Calculated properties

- ZnO (space group R$\bar{3}$, no. 148): hybrid DFT (HSE06) formation energy -1.4 eV per atom; vs measured: ZnO (hexagonal, P63mc): formation enthalpy = -350.5 kJ/mol (298 K)
- KCuPO$_{4}$ (space group P2$_{1}$, no. 4): r2SCAN+U formation energy -2.1 eV per atom
- L12 PtCu$_{3}$: DFT-PBEsol formation energy -0.1 eV per atom; vs measured: formation enthalpy = -43.2 kJ/mol
- ErOs$_{2}$Si$_{2}$ (space group I4/mmm, no. 139): DFT (r2SCAN) formation energy -0.8 eV per atom